First-principles data

[DD-r2SCANH with spin-orbit coupling] Lu2TeO6 (P21212): E_g^dir − E_g (DD-r2SCANH) = 0.19 eV
[r2SCAN meta-GGA] Ni₁₂GdB₆ (R-3m, rhombohedral): net magnetic moment μ = 0.00 μB/atom
[PET-OMAD-S (machine-learned potential)] L12 YPt3 (Pm-3m), +1% biaxial strain in the (001) plane: lowest zone-center optical phonon frequency (negative if imaginary) = 115.1 1/cm
[r2SCAN+rVV10] TcO(SeO3) (P21/m): ρ = 5.47 g/cc, signed distance to the hull of all other phases (positive above) = 103 meV per atom, cohesion energy = 4.61 eV/atom
[rev-vdW-DF2] β′-ZnAu, at a pressure of 20 GPa: cell volume per atom = 14.1 Å3/atom [lab value: ZnAu (Pm-3m) at ambient pressure: volume 15.58 Å³/atom (diffraction)]
[HSE06 hybrid DFT] TiCa₂O₄ (I4/mmm, tetragonal): cell volume per atom = 12.3 Å3/atom
[r2SCAN+U] AgVO3 (I41): net magnetic moment μ = 0.00 μB/atom
[DD-r2SCANH with spin-orbit coupling] ZrNBr (Pmmn): E_g^dir − E_g (DD-r2SCANH) = 0.00 eV
[rVV10] Pb₂SiN₂Cl₂ (C2/m, monoclinic): lattice parameter a = 11.11 Å, b-axis length = 3.947 Å, unit cell dimension c = 7.358 Å, ρ = 5.757 g/cc, average nearest-neighbour interatomic distance = 2.256 Å, lattice parameter β (conventional cell) = 104.5 °
[r2SCAN meta-GGA] Pb₂NaIO₆ (Fm-3m, cubic): ion-clamped dielectric constant (r²SCAN) = 4.77
[PBE with independent particles and HSE06's gap, at 589 nm] Er₄Ba₃O₉ (R3, rhombohedral), gap: HSE06, wavelength: 589, thickness: 500 (remark: 4f levels left out): real part of the refractive index at 589 nm (provided the direct gap exceeds the photon energy) = 2.01, double refraction at 589 nm (if that is longer than the direct-gap wavelength) = 0.026
[HSE06@PBE] GaSrGeH (P3m1, trigonal), biaxially strained by +1% in the (0001) plane: theoretical direct band gap = 0.936 eV
[DFT (PBE)] Al₂CS (R3m, rhombohedral), As on the C site, biaxially strained by -2% in the ordered crystal's own (0001) plane, 1 out of 7: ΔE_sub = 0.53 eV
[DFT-LDA] GeBi₃SbTe₇ (P3m1, trigonal): directional harmonic mean hole mass ⟨1/m_h*⟩⁻¹ = 0.073 mₑ
[HSE06 hybrid DFT] TaNaB₂O₆ (Cm, monoclinic) (remark: without LO-TO splitting): highest phonon wavenumber at q = 0 (without LO–TO splitting) = 1407 1/cm
[r2SCAN meta-GGA] ThC₃ (R-3m, rhombohedral): theoretical E_g^dir = 1.57 eV